## MgHf3Ni8 (R3m)
r²SCAN results
reflectance at 450 nm: 56 %
reflectance at 550 nm: 60 %
reflectance at 633 nm: 65 %
reflectance at 650 nm: 66 %

## double perovskite barium magnesium tungstate, Al incorporated on the Mg sublattice (Al_Mg)
r2SCAN with HSE06 band edges results
remark: further charges may be stable
trap level Et − Ev (+1/0): 3.78 eV
trap depth Ec − Et (+1/0): 0.54 eV

## Al2Cu2STe3 (C2), Si incorporated on the Al sublattice (Si_Al), in the growth that favours it most
r2SCAN+rVV10 with HSE06 band edges results
formation energy in the +1 charge state with the Fermi level at the valence band maximum: 0.38 eV
formation energy in the 0 charge state with the Fermi level at the valence band maximum: 1.76 eV
formation energy in the -1 charge state with the Fermi level at the valence band maximum: 3.25 eV
formation energy in the -2 charge state with the Fermi level at the valence band maximum: 5.52 eV
formation energy in the -3 charge state with the Fermi level at the valence band maximum: 7.80 eV

## La4O22Si4V5 (P-1)
r2SCAN+U results
Pugh ratio (K/G): 2.10
longitudinal elastic wave velocity (vl): 7.25 km/s
shear wave velocity: 3.91 km/s
mean sound speed: 4.37 km/s
θ_Debye: 569 K
minimum lattice contribution to the thermal conductivity: 1.6 W/(m·K)

## B3BiCd4O10 (Cm)
r²SCAN results
max. electronic part of the linear EO coefficient r: 1.10 pm/V

## MgPd2Zn2 (P4/mbm)
r²SCAN results
EFG tensor eigenvalue Vzz for Mg: 1.17 ×10²¹ V/m²
electric field gradient asymmetry η at the magnesium nucleus: 0.00
modulus of the magnesium nuclear quadrupole coupling e²Qq/h: 5.65 MHz
highest Mg NQR frequency: 1.70 MHz
EFG tensor eigenvalue Vzz for Pd: -7.36 ×10²¹ V/m²
electric field gradient asymmetry η at the palladium nucleus: 0.19

## Ca2Pb (dicalcium plumbide) (Pnma), Sb incorporated on the Pb sublattice (Sb_Pb)
r2SCAN with HSE06 band edges results
remark: further charges may be stable
trap level Et − Ev (+1/0): 0.35 eV
trap depth Ec − Et (+1/0): 0.01 eV

## NiSc (Pm-3m)
r²SCAN results
mean atomic volume: 15.6 A^3/atom
expt.: volume 15.94 Å³/atom (diffraction)

## TaCoNiTi (F-43m)
v2-sregTM results
magnetic moment: 0.15 μ_B/atom

## LaNi4Zn8 (I4/mmm)
r²SCAN results
interband ε2 at 0.5 eV: 80
interband ε2 at 0.75 eV: 45
interband ε2 at 1 eV: 29
interband ε2 at 1.25 eV: 20
interband ε2 at 1.5 eV: 17
interband ε2 at 2 eV: 18

## Ca5N6Si2 (C2/m)
r2SCAN with HSE06 band edges results
n-type Fermi-level limit below the conduction band edge: 0.53 eV

## monoclinic hafnium(IV) oxide (P21/c), pair made of C incorporated on the O sublattice and In incorporated on the Hf sublattice (C_O–In_Hf)
HSE results
remark: the host may rearrange around C_O–In_Hf(+2)
metastable trap level Et − Ev (+2/+1): 3.14 eV
metastable trap depth Ec − Et (+2/+1): 2.55 eV